- orthorhombic Ga3BNAs3 (Pmm2): HSE06 hybrid DFT calculated lowest direct band-gap energy E_dir 0.158 eV
- MgZn2O3 (P3m1): HSE06 hybrid DFT calculated lowest direct band-gap energy E_dir 2.808 eV [experiment: MgZn2O3 (alloy, P63mc): band gap 3.99 eV (film, optical transmission)]
- tetragonal Ca3SbBrCl2 (P4/mmm): DFT-LDA calculated lowest direct band-gap energy E_dir 1.534 eV
- rhombohedral ZnGa4P4S (R3m): DD-PBE0 calculated lowest direct band-gap energy E_dir 2.254 eV
- monoclinic Ti3HfSSe7 (Cm), with the lattice vectors of Sn3HfSSe7: HSE06 hybrid DFT (remark: doubtful: the cells may differ in a second way, such as a distortion that only some of them made, so their differences needn't come from the stated change) calculated lowest direct band-gap energy E_dir 0.935 eV
- chalcopyrite AgAlS2, sheared by +4.5% between the [110] and [001] axes: DD-RSH-CAM (remark: doubtful: differences from other cells or methods may come from unequal k-meshes, smearings or other settings) calculated lowest direct band-gap energy E_dir 3.649 eV [experiment: unstrained AgAlS2 (chalcopyrite, I-42d): band gap 3.13 eV]
- monoclinic Cd3HgZn6S10 (Pm): revPBE0 calculated lowest direct band-gap energy E_dir 2.954 eV
- monoclinic Ag2CaBr4 (C2/m): MGGAC calculated lowest direct band-gap energy E_dir 3.074 eV